CaLaGaO4 (Pnma) was studied in r2SCAN meta-GGA, where its highest phonon frequency equals 709 cm-1, its highest longitudinal phonon frequency at gamma equals 709 cm-1, its mean phonon frequency equals 315 cm-1, its Debye temperature of the mean phonon frequency equals 604 K, its widest phonon gap equals 15 cm-1 and its zero point energy equals 58.5 meV/atom.
In2SnSe (I-42d) was studied in r2SCAN+rVV10 (remark: may be too low, without LO-TO splitting), where its highest phonon frequency equals 198 cm-1.
Within r2SCAN meta-GGA, HoAsS (Pnma) (remark: may be too low, without LO-TO splitting) is found to have a highest phonon frequency of 307 cm-1.
Within r2SCAN+rVV10, Tl6SI4 (P4/mnc) is found to have a highest phonon frequency of 210 cm-1, a highest longitudinal phonon frequency at gamma of 203 cm-1, a mean phonon frequency of 62 cm-1, a Debye temperature of the mean phonon frequency of 118 K, a widest phonon gap of 67 cm-1 and a zero point energy of 11.5 meV/atom.
BaV3O8 (P21/m) was studied in r2SCAN+U, where its highest phonon frequency equals 1061 cm-1, its highest longitudinal phonon frequency at gamma equals 1056 cm-1, its mean phonon frequency equals 384 cm-1, its Debye temperature of the mean phonon frequency equals 737 K, its widest phonon gap equals 241 cm-1 and its zero point energy equals 71.4 meV/atom.
SnLa2SrO6 (R-3) was studied in r2SCAN meta-GGA, where its highest phonon frequency equals 634 cm-1, its mean phonon frequency equals 283 cm-1, its Debye temperature of the mean phonon frequency equals 544 K, its widest phonon gap equals 7 cm-1, its zero point energy equals 52.7 meV/atom and its isochoric specific heat at 298 K equals 0.358 J/(g K).
Within r2SCAN meta-GGA, ordered Ga0.25Al0.75N (Pm) is found to have a highest phonon frequency of 884 cm-1, a highest longitudinal phonon frequency at gamma of 884 cm-1, a mean phonon frequency of 503 cm-1, a Debye temperature of the mean phonon frequency of 966 K, a widest phonon gap of 16 cm-1 and a zero point energy of 93.6 meV/atom.
Within r2SCAN meta-GGA, RbAuSe2O8 (C2/m) is found to have a highest phonon frequency of 996 cm-1, a highest longitudinal phonon frequency at gamma of 996 cm-1, a mean phonon frequency of 369 cm-1, a Debye temperature of the mean phonon frequency of 707 K, a widest phonon gap of 108 cm-1 and a zero point energy of 68.6 meV/atom.
HfAg2S3 (Cmce) was studied in r2SCAN meta-GGA, where its highest phonon frequency equals 346 cm-1, its mean phonon frequency equals 161 cm-1, its Debye temperature of the mean phonon frequency equals 309 K, its widest phonon gap equals 26 cm-1, its zero point energy equals 30.0 meV/atom and its isochoric specific heat at 298 K equals 0.285 J/(g K).
thorium oxide (ThO2) (Fm-3m) was studied in r2SCAN meta-GGA, where its highest phonon frequency equals 593 cm-1, its highest longitudinal phonon frequency at gamma equals 576 cm-1, its mean phonon frequency equals 301 cm-1, its Debye temperature of the mean phonon frequency equals 578 K, its widest phonon gap equals 73 cm-1 and its zero point energy equals 56.0 meV/atom. Measurements on ThO2 (Fm-3m) find a zone-centre LO phonon of 568 cm⁻¹ (fluorite) and a Debye temperature of 417 K (single crystal, 77 K, from elastic constants).
LaAsTe (Pnma) was studied in r2SCAN+rVV10 (remark: may be too low, without LO-TO splitting), where its highest phonon frequency equals 218 cm-1.
Within r2SCAN meta-GGA, GaZnAsS (R3m) is found to have a highest phonon frequency of 350 cm-1, a highest longitudinal phonon frequency at gamma of 350 cm-1, a mean phonon frequency of 194 cm-1, a Debye temperature of the mean phonon frequency of 373 K, a widest phonon gap of 7 cm-1 and a zero point energy of 36.1 meV/atom.
Within r2SCAN meta-GGA, Heusler InZrNi2 (Fm-3m) is found to have a highest phonon frequency of 212 cm-1, a mean phonon frequency of 142 cm-1, a Debye temperature of the mean phonon frequency of 271 K, a widest phonon gap of 0 cm-1, a zero point energy of 26.3 meV/atom and an isochoric specific heat at 298 K of 0.296 J/(g K).
Within r2SCAN+rVV10, vanadyl trifluoride (VOF3) (P21/c) is found to have a highest phonon frequency of 1038 cm-1, a highest longitudinal phonon frequency at gamma of 1038 cm-1, a mean phonon frequency of 374 cm-1, a Debye temperature of the mean phonon frequency of 717 K, a widest phonon gap of 128 cm-1 and a zero point energy of 69.5 meV/atom.
Within r2SCAN meta-GGA, ZnCa2PN (P21/m) is found to have a highest phonon frequency of 675 cm-1, a highest longitudinal phonon frequency at gamma of 675 cm-1, a mean phonon frequency of 243 cm-1, a Debye temperature of the mean phonon frequency of 467 K, a widest phonon gap of 169 cm-1 and a zero point energy of 45.3 meV/atom.
Within r2SCAN meta-GGA, orthorhombic cadmium diphosphide is found to have a highest phonon frequency of 466 cm-1, a highest longitudinal phonon frequency at gamma of 465 cm-1, a mean phonon frequency of 234 cm-1, a Debye temperature of the mean phonon frequency of 450 K, a widest phonon gap of 78 cm-1 and a zero point energy of 43.6 meV/atom.